{"compound": "Nb2Ni3Al", "space_group": "P63/mmc", "method": "DFT (r2SCAN)", "logarithmic derivative of the magnetic moment with respect to volume": 2.45, "modulus of hydrostatic compression [GPa]": 197}
{"compound": "Hf₂TiC₂", "space_group": "Pmmn, orthorhombic", "method": "DFT (r2SCAN)", "logarithmic derivative of the magnetic moment with respect to volume": 4.33, "modulus of hydrostatic compression [GPa]": 170}
{"compound": "CaCuMnTe₃", "space_group": "P2₁/m, monoclinic", "method": "r2SCAN+rVV10", "logarithmic derivative of the magnetic moment with respect to volume": 0.34, "modulus of hydrostatic compression [GPa]": 38.4}
{"compound": "Ti₅Pd₄Pt", "space_group": "P4/mmm, tetragonal", "method": "DFT (r2SCAN)", "logarithmic derivative of the magnetic moment with respect to volume": 0.94, "modulus of hydrostatic compression [GPa]": 172}
{"compound": "MgZrTi", "space_group": "Cmcm, orthorhombic", "method": "DFT (r2SCAN)", "logarithmic derivative of the magnetic moment with respect to volume": 1.27, "modulus of hydrostatic compression [GPa]": 68.7}
{"compound": "Ru2IrO6", "space_group": "P321", "method": "DFT (r2SCAN)", "logarithmic derivative of the magnetic moment with respect to volume": 2.63, "modulus of hydrostatic compression [GPa]": 242}
{"compound": "Ba₈SrMg₂", "space_group": "C2/m, monoclinic", "method": "DFT (r2SCAN)", "logarithmic derivative of the magnetic moment with respect to volume": 0.62, "modulus of hydrostatic compression [GPa]": 9.6}
{"compound": "BiFeIrO₆", "space_group": "P3̄1c, trigonal", "method": "r2SCAN+U", "logarithmic derivative of the magnetic moment with respect to volume": 0.12, "modulus of hydrostatic compression [GPa]": 157}
{"compound": "BaCoGe₂", "space_group": "Cmcm, orthorhombic", "method": "DFT (r2SCAN)", "logarithmic derivative of the magnetic moment with respect to volume": 1.00, "modulus of hydrostatic compression [GPa]": 54.7}
{"compound": "V4Ru5Cu", "space_group": "P4/mmm", "method": "DFT (r2SCAN)", "logarithmic derivative of the magnetic moment with respect to volume": 5.95, "modulus of hydrostatic compression [GPa]": 251}
{"compound": "Sc₈O₂N", "space_group": "P3̄m1, trigonal", "method": "DFT (r2SCAN)", "logarithmic derivative of the magnetic moment with respect to volume": 0.05, "modulus of hydrostatic compression [GPa]": 74.7}
{"compound": "YZr₂Fe₉", "space_group": "R3̄m, rhombohedral", "method": "DFT (r2SCAN)", "logarithmic derivative of the magnetic moment with respect to volume": 0.84, "modulus of hydrostatic compression [GPa]": 138}
{"compound": "ScMg6Zr", "space_group": "P4/mmm", "method": "DFT (r2SCAN)", "logarithmic derivative of the magnetic moment with respect to volume": 0.39, "modulus of hydrostatic compression [GPa]": 50.1}
{"compound": "iron pernitride (FeN₂)", "space_group": "Pnnm, orthorhombic", "method": "DFT (r2SCAN)", "logarithmic derivative of the magnetic moment with respect to volume": 2.27, "modulus of hydrostatic compression [GPa]": 212, "expt.": "bulk modulus 344 GPa (powder X-ray diffraction in a diamond anvil cell)"}
{"compound": "MnIn₂GaO₆", "space_group": "P1, triclinic", "method": "r2SCAN+U", "logarithmic derivative of the magnetic moment with respect to volume": 0.26, "modulus of hydrostatic compression [GPa]": 166}
{"compound": "Y₆RhAl₂", "space_group": "P6̄2m, hexagonal", "method": "DFT (r2SCAN)", "logarithmic derivative of the magnetic moment with respect to volume": 0.22, "modulus of hydrostatic compression [GPa]": 57.5}
{"compound": "Y3PtN", "space_group": "Cmcm", "method": "DFT (r2SCAN)", "logarithmic derivative of the magnetic moment with respect to volume": 0.66, "modulus of hydrostatic compression [GPa]": 104}
{"compound": "Ba3BiZr2O9", "space_group": "P-3m1", "method": "DFT (r2SCAN)", "logarithmic derivative of the magnetic moment with respect to volume": 0.15, "modulus of hydrostatic compression [GPa]": 145}
{"compound": "VCoRhGe", "space_group": "I-4m2", "method": "DFT (r2SCAN)", "logarithmic derivative of the magnetic moment with respect to volume": 3.66, "modulus of hydrostatic compression [GPa]": 213}
{"compound": "AlCrSnO6", "space_group": "P42nm", "method": "r2SCAN+U", "logarithmic derivative of the magnetic moment with respect to volume": 3.13, "modulus of hydrostatic compression [GPa]": 222}
{"compound": "MnCuAu4", "space_group": "C2/m", "method": "DFT (r2SCAN)", "logarithmic derivative of the magnetic moment with respect to volume": 0.27, "modulus of hydrostatic compression [GPa]": 141}
{"compound": "DyCo₄B", "space_group": "P6/mmm, hexagonal", "method": "DFT (r2SCAN)", "remark": "4f moments left out", "logarithmic derivative of the magnetic moment with respect to volume": 1.22, "modulus of hydrostatic compression [GPa]": 168}
{"compound": "CoIrAl2", "space_group": "Fm-3m", "method": "DFT (r2SCAN)", "logarithmic derivative of the magnetic moment with respect to volume": 2.93, "modulus of hydrostatic compression [GPa]": 202}
{"compound": "Ce₂SnS₅", "space_group": "Pbam, orthorhombic", "method": "DFT (r2SCAN)", "logarithmic derivative of the magnetic moment with respect to volume": 0.19, "modulus of hydrostatic compression [GPa]": 72.9}
{"compound": "Sr6FeIr2O12", "space_group": "C2/m", "method": "r2SCAN+U", "logarithmic derivative of the magnetic moment with respect to volume": 0.03, "modulus of hydrostatic compression [GPa]": 139}
{"compound": "SrLaY2Co", "space_group": "P4/mmm", "method": "DFT (r2SCAN)", "logarithmic derivative of the magnetic moment with respect to volume": 3.85, "modulus of hydrostatic compression [GPa]": 35.2}
{"compound": "TiV6Cr2", "space_group": "C2/m", "method": "DFT (r2SCAN)", "logarithmic derivative of the magnetic moment with respect to volume": 17.4, "modulus of hydrostatic compression [GPa]": 122}
{"compound": "W3CrB4", "space_group": "Amm2", "method": "DFT (r2SCAN)", "logarithmic derivative of the magnetic moment with respect to volume": 2.63, "modulus of hydrostatic compression [GPa]": 320}
{"compound": "TiPdP", "space_group": "Pnma", "method": "DFT (r2SCAN)", "logarithmic derivative of the magnetic moment with respect to volume": 3.09, "modulus of hydrostatic compression [GPa]": 169}
{"compound": "ZrFeCoP₂", "space_group": "I4̄m2, tetragonal", "method": "DFT (r2SCAN)", "logarithmic derivative of the magnetic moment with respect to volume": 2.53, "modulus of hydrostatic compression [GPa]": 190}
{"compound": "CrSnO(BO₃)", "space_group": "Pnma, orthorhombic", "method": "r2SCAN+U", "logarithmic derivative of the magnetic moment with respect to volume": 0.09, "modulus of hydrostatic compression [GPa]": 92.9}
{"compound": "Ti₂VPt", "space_group": "Ama2, orthorhombic", "method": "DFT (r2SCAN)", "logarithmic derivative of the magnetic moment with respect to volume": 5.04, "modulus of hydrostatic compression [GPa]": 170}